crystal & symmetry & case & method & volume [A^3/atom] & experiment \\
\hline
Na2MgSiSe4 & I-42m, #121 & - & r2SCAN+rVV10 & 22.9 & - \\
calcite-type gallium borate & - & - & DFT (PBE) & 9.0 & volume = 8.53 Å³/atom (100 K, diffraction) \\
LaMg3 & Fm-3m & - & PET-OMAD-S (machine-learned potential) & 26.0 & volume = 26.29 Å³/atom (diffraction) \\
NaCa2AlSi2 & Ibam, #72 & - & r2SCAN+rVV10 & 23.1 & - \\
YZrSb & I4/mmm, #139 & - & r2SCAN+rVV10 & 25.1 & - \\
NiAuSnBi & P21/m & - & DFT (r2SCAN) & 21.0 & - \\
H3B7O9 & R3, #146 & - & DFT (PBE) & 27.6 & - \\
In4SeS3 & Pm & - & PET-OMAD-S+D3(BJ) (machine-learned potential) & 22.1 & - \\
MgMn2ReO6 & R3 & - & PBE+U & 11.5 & - \\
Ta2SiB2 & P4/mbm, #127 & - & DFT (PBE) & 11.5 & - \\
TlTaS3 & Pnma, #62 & - & DFT (r2SCAN) & 23.8 & volume = 22.97 Å³/atom (diffraction) \\
KLaRu2O6 & Amm2 & +3.6% biaxial strain in the (001) plane & DFT (PBE) & 13.0 & - \\
LiSrBi & P-6m2, #187 & - & hybrid DFT (HSE06) & 30.3 & - \\
ordered Ga0.5Al0.5N & P4/mmm, #123 & pressurized to 10 GPa & PET-OMat-S (machine-learned potential) & 8.7 & - \\
Li2FeF4 & P41, #76 & - & r2SCAN+U & 10.6 & - \\
indium antimonide-I & - & - & DFT (PBEsol) & 34.3 & volume = 33.98 Å³/atom (diffraction) \\
ordered PtSe0.5S1.5 & P63mc, #186 & - & r2SCAN+rVV10 & 20.0 & - \\
AuGaCl4 & I4/mcm, #140 & - & rev-vdW-DF2 & 26.2 & - \\
Y2CF2 & P-3m1, #164 & - & DFT (PBE) & 15.0 & - \\
Y2OsHg & Fm-3m, #225 & - & r2SCAN+rVV10 & 21.8 & - \\
ordered Hf0.25Zr0.75Se2 & C2/m, #12 & uniaxially strained by +2.4% along [100] & DFT (PBEsol) & 25.2 & - \\
Ca2RuO4 & Cmce & - & SevenNet-0 (machine-learned potential) & 12.8 & Ca2RuO4 (Pbca): volume = 12.69 Å³/atom (diffraction) \\
Rb3TlAsTe4 & P3 & - & r2SCAN+rVV10 & 39.5 & - \\
titanium aluminide & P-3m1, #164 & 4/4 SL & DFT (r2SCAN) & 16.7 & - \\
rutile germanium dioxide & - & ε_biax = -0.75% in the (001) plane & DFT (PBEsol) & 9.3 & unstrained GeO2 (P42/mnm): volume = 9.26 Å³/atom (diffraction) \\
Sc2CSb & P63/mmc & - & DFT (r2SCAN) & 18.0 & - \\
Na2VBr2Cl2 & Cmmm & - & r2SCAN+U+rVV10 & 24.6 & - \\
Cu & Fm-3m & at 8 GPa & DFT (PBE) & 11.4 & Cu (Fm-3m) at ambient pressure: volume = 11.81 Å³/atom (diffraction) \\
NaLiAl2O4 & R-3m, #166 & - & DFT (r2SCAN) & 8.7 & - \\
AlAg3 & Pm-3m, #221 & - & DFT (PBEsol) & 16.2 & - \\
body-centered tetragonal indium & - & uniaxially strained by +1% along [100] & DFT (PBE) & 27.5 & unstrained In (I4/mmm): volume = 26.02 Å³/atom (diffraction) \\
L12 Pt3Ag & - & - & EAM (force field) & 15.1 & volume = 14.83 Å³/atom (diffraction) \\